First-principles data

r2SCAN predicts that a LuB₂/3C-SiC(110) Schottky contact has an energy per unit interface area of 2.51 J/m^2.
PBEsol predicts that Tb₂FeSi₂ (space group C2/m, No. 12) (compare: elements) (remark: 4f levels left out) has a PBEsol equilibrium volume of 18.44 A^3/atom and a PBEsol formation energy of -0.753 eV atom⁻¹. When it is measured, the volume is 19.24 Å³/atom (diffraction).
r2SCAN predicts that 51R-silicon carbide (temp. 300 K) has a median mean free path of heat-carrying phonons of 740 nm, a median phonon group velocity (heat-carrying modes) of 6.9 km/s and a median heat-carrier lifetime of 110 ps.
r2SCAN+rVV10 predicts that C₈H₃₂N₄O₁₆P₄ (space group P1̄, No. 2) has a C11 of 35.5 GPa, a C12 of 14.8 GPa, a C13 of 15.2 GPa, a C22 of 30.8 GPa, a C23 of 9.4 GPa and a C33 of 38.7 GPa.
r2SCAN+rVV10 predicts that C₁₂H₁₃NO₄S (space group P1̄, No. 2) has a mean Bader effective charge QB of C of 0.20 e, a mean Bader effective charge QB of H of 0.12 e, a mean Bader effective charge QB of O of -1.28 e, a mean Bader effective charge QB of N of -1.32 e and a mean Bader effective charge QB of S of 2.59 e.
r2SCAN predicts that Rh2P (space group Fm-3m) has an ε2^inter(3 eV) of 6.8 and an ε2^inter(5 eV) of 13.
r2SCAN+U gives Cd₂MnPaO₆ (space group P1̄, No. 2) an absolute local spin moment on Mn including SOC of 3.38 μB.
r2SCAN predicts that MnCuSb₂ (space group P3̄m1, No. 164) has a ħω_p of 4.69 eV, a Fermi-surface rms average of vF of 6.56 ×10⁵ m/s, a ρ·λ of 15.5 ×10⁻¹⁶ Ω m², a smallest intraband plasma frequency of 4.10 eV, a maximum plasma energy ħω_p of 4.95 eV and a ρλ along the most favorable axis of 14.0 ×10⁻¹⁶ Ω m².
r2SCAN gives RbGdW2O8 (space group C2/c) a C46 of -15.0 GPa.
r2SCAN with HSE06 band edges predicts that a N substitutional on Se in wurtzite-stannite Cu₂HgSiSe₄ (Wyckoff position 2a at (0, 0.29, 0.84), chemical potentials most favourable to the defect) has a ΔEf(q = 0) with the Fermi energy at the VBM of 3.31 eV and a ΔEf(q = -1) with the Fermi energy at the VBM of 3.35 eV.
r2SCAN predicts that LiSrGaP₂ (space group C2/m, No. 12) has a Vzz(Li) of -0.055 ×10²¹ V/m², an EFG asymmetry parameter η at the Li site of 0.74, a Li quadrupolar coupling constant CQ (absolute value) of 0.053 MHz, a frequency of the uppermost Li NQR line of 0.029 MHz, a Vzz(Sr) of 5.62 ×10²¹ V/m² and an EFG asymmetry parameter η at the Sr site of 0.57.
r2SCAN with HSE06 band edges gives a F substitutional on O in ordered Ge₀.₇₅Si₀.₂₅O₂ (space group P3₂21, No. 154) (direct coordinates 0.19 0.55 0.92, Wyckoff symbol 6c) an E(+/−) - E_VBM of 3.98 eV and an E_CBM - E(+/−) of 1.87 eV.
HSE06 predicts that Mg₂ZnSe₂S (space group Cmc2₁, No. 36) has an electronic part of the relative permittivity (εel) of 4.55, a real part of the refractive index of 2.13, a birefringence of 0.025, a sub-bandgap reflectance of 0.131 and an electronic polarizability of 18.5 Å³ per formula unit.
r2SCAN with HSE06 band edges gives a Dy-site vacancy in Li₃DySb₂ (space group P3̄m1, No. 164) (defect formation energy minimized over growth conditions) (remark: further charges may be stable) a ΔEf(q = 0) with the Fermi energy at the VBM of 1.22 eV, a ΔEf(q = -1) with the Fermi energy at the VBM of 1.23 eV, a ΔEf(q = -2) with the Fermi energy at the VBM of 1.25 eV and a ΔEf(q = -3) with the Fermi energy at the VBM of 1.29 eV.
HSE06 gives Ca₂ZnSb₂ (space group Cmc2₁, No. 36) a computed band gap of 0.68 eV.
r2SCAN+rVV10 gives Rb₄La₃BiSe₈ (space group R3̄m, No. 166) a C11 of 70.1 GPa, a C12 of 21.2 GPa, a C13 of 23.6 GPa, a C33 of 55.7 GPa, a C44 of 23.5 GPa and a C14 of -10.0 GPa.
r2SCAN gives La₃RhSn₃Ge₂ (space group P6̄2m, No. 189) an ε2^inter(0.5 eV) of 56, an ε2^inter(0.75 eV) of 40, an ε2^inter(1 eV) of 27, an ε2^inter(1.25 eV) of 25, an ε2^inter(1.5 eV) of 29 and an ε2^inter(2 eV) of 18.
r2SCAN shifted to the HSE06 gap gives sodium hexanitrorhodate(III) (space group R3̄m, No. 166) a photon energy at which the direct absorption coefficient reaches 1 μm⁻¹ of 4.45 eV, a computed optical absorption onset relative to Eg of 0.03 eV, a photon energy at which the direct absorption coefficient reaches 10 μm⁻¹ of 4.75 eV, an optical absorption coefficient for vertical transitions at a wavelength of 589 nm of 0.00 per μm and a theoretical maximum power conversion efficiency of a 0.5 μm thick solar cell from direct absorption of 0.0 %.
r2SCAN predicts that Ba₂YFe₃O₈ (space group P4/mmm, No. 123) has a Neel temperature of 715 K, a mean-field transition temperature TMF of 1030 K, an asymptotic Curie temperature of -1050 K, a magnon bandwidth of 124 meV, a maximum spin-wave velocity of 41 km/s and a minimum spin-wave velocity of 31 km/s. When it is measured, the Néel temperature is 650 K (approximate, typical of the series).
r2SCAN gives La₃Rh₂Zn₂Si₄ (space group Immm, No. 71) a real part of the dielectric function at 633 nm of 5.5 and an ε″(633 nm) of 19.
r2SCAN predicts that the N–vacancy complex (N_O–V_Ga) in IGZO (space group P2/m, No. 10) (ordered mixed crystal) has a metastable E(−/2−) - E_VBM of 1.66 eV and a metastable E(2−/3−) - E_VBM of 1.62 eV.
r2SCAN predicts that ZrVMn₄ (space group R3m, No. 160) has a net magnetic moment μ of 0.66 μ_B/atom.
r2SCAN+rVV10 gives C₁₀H₁₁FeN₄O₃S (space group P1̄, No. 2) an effective mass of holes at an angle of 9° to [101̄] of 9.7 m_e and an effective mass of holes at an angle of 15° to [101] of 28 m_e.
RPBE gives chalcopyrite silver gallium sulfide (space group I4̄2d, No. 122) a maximum Gamma-point phonon wavenumber with the LO-TO correction of 354 cm⁻¹.
r2SCAN gives Sr₃Al₂SnO₉ (space group P3̄m1, No. 164) an rms displacement of Sr along c at 298 K of 0.081 Å, a √⟨u_⊥c²⟩ of Sr at 298 K of 0.081 Å, an rms displacement of Al along c at 298 K of 0.061 Å, a √⟨u_⊥c²⟩ of Al at 298 K of 0.062 Å, an rms displacement of Sn along c at 298 K of 0.051 Å and a √⟨u_⊥c²⟩ of Sn at 298 K of 0.052 Å.
r2SCAN gives LaIr (space group Cmcm, No. 63) an ε2^inter(0.5 eV) of 38, an ε2^inter(0.75 eV) of 44, an ε2^inter(1 eV) of 45, an ε2^inter(1.25 eV) of 38, an ε2^inter(1.5 eV) of 38 and an ε2^inter(2 eV) of 34.
r2SCAN predicts that CaOs₂Si₂ (space group I4/mmm, No. 139) has a formation energy per atom of -0.59 eV atom⁻¹.
r2SCAN gives Pt₈Zn₂Ga (space group C2/m, No. 12) a reflectance at a wavelength of 450 nm of 59 %, a reflectance at a wavelength of 550 nm of 64 %, a reflectance at a wavelength of 633 nm of 65 % and a reflectance at a wavelength of 650 nm of 65 %.
r2SCAN predicts that ZnSbF₅ (space group C2/c, No. 15) has a minimum Zn–F interatomic distance of 1.96 Å and a minimum Sb–F interatomic distance of 1.99 Å.
r2SCAN gives LaPt₃Au₂ (space group P6/mmm, No. 191) a Fermi-level DOS including spin-orbit effects of 0.47 per eV per atom.
r2SCAN with HSE06 band edges predicts that interstitial H in BaW2TeO9 (space group P21) (in the growth that favours it most) has a ΔEf(q = +1) with the Fermi energy at the VBM of -1.90 eV, a ΔEf(q = 0) with the Fermi energy at the VBM of 1.50 eV and a ΔEf(q = -1) with the Fermi energy at the VBM of 5.22 eV.
r2SCAN gives NaPbCuO₄ (space group Imma, No. 74) an effective mass of electrons of 3.70 m_e.